| crystal | space group | system | functional | result | experiment |
|---|---|---|---|---|---|
| Y3Rh2Sn3 | P-62m, hexagonal | - | r2SCAN | resistivity times mean free path along worst axis 23.8 ×10⁻¹⁶ Ω m² | - |
| Cu2O | Pn-3m, cubic | complex formed by a Cl atom occupying an O lattice site and a Na atom occupying a Cu lattice site | HSE06 | binding energy (positive if they attract) (Fermi level at the valence band's top) 0.28 eV; binding energy (positive if they attract) (Fermi level at mid-gap) 0.28 eV; binding energy (positive if they attract) (between neutral defects) 0.40 eV | - |
| LaRhIrSi2 | I-4m2 | - | r2SCAN | mean interband ε2 from 800 to 2500 nm 25 | - |
| Cs2LaYO4 | P2/m, monoclinic | - | HSE06 | calculated smallest direct gap 3.642 eV; median energy of the optical transitions 11.03 eV | - |
| SiP | C2/m, monoclinic | - | r2SCAN+rVV10 | volume 20.7 Å³ per atom | SiP (Cmc21): volume 20.64 Å³/atom (293 K, diffraction) |
| cubic LiCl(100)/3R-CuCrO2(1-102) interface | - | - | r2SCAN+rVV10 with HSE06 band edges | valence offset (film less substrate) -2.60 eV; conduction offset (film less substrate) 2.03 eV | - |
| SrIn2SnO6 | R-3, rhombohedral | - | r2SCAN shifted to the HSE06 gap | refractive index at long wavelengths 1.82; electronic permittivity 3.32; refractive index at 589 nm 1.86; birefringence at long wavelengths 0.076; birefringence at 589 nm 0.083; Abbe number 33 | - |
| FeNi7 | Fm-3m, cubic | - | r2SCAN | absorption of a small sphere in water (400 to 700 nm) 13 μm²/μm³; absorption of a small sphere in water (700 to 1350 nm) 3.9 μm²/μm³ | - |
| FeRh4Zn2Ga | P4/mmm, tetragonal | - | r2SCAN | mean Bader charge (Fe) 0.76 e; mean Bader charge (Rh) -0.58 e; mean Bader charge (Zn) 0.46 e; mean Bader charge (Ga) 0.63 e | - |
| AgCu9 | P4/m, tetragonal | - | PBEsol | calculated band gap 0.00 eV | - |
| C16H20MnN6O8 | P-1, triclinic | - | r2SCAN+rVV10 | electron mass (at 9° from [1−10]) 1.9 m_e; electron mass (at 13° from [110]) 3.0 m_e; electron mass (at 16° from the normal to the ab plane) 8.8 m_e | - |
| Sr4GeS5 | I4, tetragonal | under 1 GPa pressure | PBEsol | lowest optical phonon at the zone centre (negative if imaginary) 48.56 cm⁻¹ | - |